Computed values

crystal	symmetry	case	measured	functional	remark	result
Mg12AuIn3	P4/mmm	-	-	r²SCAN	-	plasma frequency 6.51 eV; Fermi velocity vF (rms) 9.93 ×10⁵ m/s; λ × ρ0 12.0 ×10⁻¹⁶ Ω m²; lowest Drude plasma frequency 5.61 eV; largest principal value of ωp 6.92 eV; resistivity × MFP along the best axis 10.8 ×10⁻¹⁶ Ω m²
C12H10O16Tb2	P-1	-	-	r2SCAN+rVV10 shifted to the HSE06 gap	-	n(589 nm) at 37° from the a axis 1.63; n at 589 nm along the indicatrix axis 21° from the crystallographic c axis 1.79; n (λ = 589 nm, E at 43° to b) 1.85
Zr4Si2CN	P-3m1	-2.25% biaxial strain in the (0001) plane, other dimensions held	-	HSE06	-	wavenumber of the lowest-lying optical phonon at the Brillouin zone centre (negative if imaginary) 93.73 1/cm
U₂PaRb₂S₆	C2/m, No. 12	-	-	r2SCAN+rVV10	-	net magnetization 0.24 T
SrUO4	R-3m	-	-	r²SCAN	-	wavenumber of the lowest-lying optical phonon at the Brillouin zone centre (negative if imaginary) 125.8 1/cm; relative permittivity εr (electronic contribution, averaged over directions) 5.628; mean long-wavelength refractive index 2.372; Δn (ne − no) -0.370
CuBi	P21/c	-	-	LDA	-	ΔEf 0.02 eV per atom
TaReB	Pmma	(001) surface	-	r²SCAN	-	electron work function 4.98 eV
TaNbCo2Si4	P-4m2	-	-	LAK	doubtful: it includes the strain energy of another functional's geometry	ΔEf -0.06 eV per atom
Zn₂BeSe₃	Imm2, No. 44	at the lattice parameters of BeZn₂S₃	unstrained Zn2BeSe3 (alloy, F-43m): refractive index 2.4187 (ellipsometry in the visible)	r²SCAN	-	wavenumber of the lowest-lying optical phonon at the Brillouin zone centre (negative if imaginary) 59.04 1/cm; relative permittivity εr (electronic contribution, averaged over directions) 6.223; mean long-wavelength refractive index 2.495
CaTi₂O₉P₂	Pnma, No. 62	-	-	r2SCAN+U	-	average Ca Bader charge 1.69 e; average Ti Bader charge 2.11 e; average P Bader charge 3.89 e; average O Bader charge -1.52 e
AlZnAsS	R3m, No. 160	-	-	r²SCAN	-	Zn root mean square displacement (1D RMSD) at 0 K 0.048 Å; Al root mean square displacement (1D RMSD) at 0 K 0.051 Å; As root mean square displacement (1D RMSD) at 0 K 0.041 Å; S root mean square displacement (1D RMSD) at 0 K 0.050 Å
LaLuO₃–LaScO₃ heterointerface grown on Sr₀.₅Pb₀.₅ZrO₃(001)	-	-	-	a dielectric-dependent hybrid with spin–orbit coupling	-	band offset VBM(LaLuO₃) − VBM(LaScO₃) 0.291 eV; computed energy gap of LaLuO₃ 6.608 eV; computed energy gap of LaScO₃ 6.066 eV